{"formula": "rhombohedral La8AsP3Te4", "sg": "R-3m", "xc": "r²SCAN+rVV10", "N(E_F) [per eV per atom]": 0.44}
{"formula": "β-PbO", "sg": "Pbcm", "case": "-1% biaxial strain in the (100) plane", "xc": "LDA", "mean atomic volume [A^3/atom]": 17.9, "measured": "unstrained PbO (Pbcm): volume 19.30 Å³/atom (diffraction)"}
{"formula": "trigonal AlLiCs2Cl6", "sg": "P-3m1", "xc": "the Bethe-Salpeter equation for an X-ray absorption spectrum (on r²SCAN's bands)", "BSE-calculated cross-section σ at the first peak of the lithium K-edge NEXAFS spectrum [Mb]": 18.8}
{"formula": "Cu2(HF)2(HF2)F2", "sg": "C2/c", "xc": "r²SCAN+U", "E_above_hull [meV/atom]": 66, "volumetric mass density [g/cm^3]": 3.18}
{"formula": "monoclinic FeTlCl3", "sg": "C2/m", "xc": "r²SCAN+U+rVV10", "mean net atomic charge of Tl from Bader analysis [e]": 0.78, "mean net atomic charge of Fe from Bader analysis [e]": 1.31, "mean net atomic charge of Cl from Bader analysis [e]": -0.70}
{"formula": "PdPtAgGa", "sg": "I4/mmm", "xc": "r²SCAN+SOC", "mean atomic volume [A^3/atom]": 15.3}
{"formula": "monoclinic Zn2PbRb2S4", "sg": "C2/m", "xc": "r²SCAN+rVV10 shifted to the HSE06 gap", "index of refraction at 589 nm for light polarized 31° from the c-axis": 2.38, "index of refraction for b-polarized light (589 nm)": 2.45, "refractive index at 589 nm for light polarized at 11° to a": 2.50}
{"formula": "rhombohedral OsLa6O12", "sg": "R-3", "case": "189Os nuclear gamma resonance (NGR) spectrum", "xc": "r2SCAN", "Os IS (vs. 189Ir source) [mm/s]": -0.84}
{"formula": "monoclinic InAu2NiO6", "sg": "C2/c", "xc": "r²SCAN+U", "magnitude of e²qQ/h at the In site [MHz]": 265, "position of the highest-frequency peak in the indium NQR spectrum [MHz]": 43.7}
{"formula": "Ti6IrS2", "sg": "P-62m", "xc": "MS2", "electronic DOS in a window of about ±0.2 eV centered on the Fermi energy [states/eV per atom]": 0.549}
{"formula": "Ag3Mn(PO4)2", "sg": "P-1", "xc": "HSE06", "calculated VBM–CBM gap [eV]": 2.69}
{"formula": "triclinic NH4NiMoSe4", "sg": "P1", "xc": "r²SCAN+rVV10", "conduction-band effective mass [m₀]": 2.30}
{"formula": "monoclinic Zr2HfMgN4", "sg": "P2/m", "xc": "r2SCAN", "magnitude of e²qQ/h at the Hf site [MHz]": 176, "position of the highest-frequency peak in the hafnium NQR spectrum [MHz]": 36.6}
{"formula": "trigonal HfAg2Cl6", "sg": "P-31m", "case": "2D sheet, 3 layers", "xc": "HSE06+D3", "cleavage energy E_cl [J/m2]": 0.15}
{"formula": "tetragonal NiMg4", "sg": "I4/m", "xc": "r²SCAN+rVV10", "formation enthalpy [eV/atom]": -0.04}
{"formula": "tetragonal Bi4SnY5", "sg": "I4/m", "xc": "r²SCAN+rVV10", "shear modulus G [GPa]": 29.6, "modulus of elasticity [GPa]": 76.2, "Poisson's ratio (μ)": 0.29, "volumetric mass density [g/cm^3]": 7.53, "bulk modulus [GPa]": 60.2, "universal anisotropy index (5G_V/G_R + K_V/K_R − 6)": 2.3}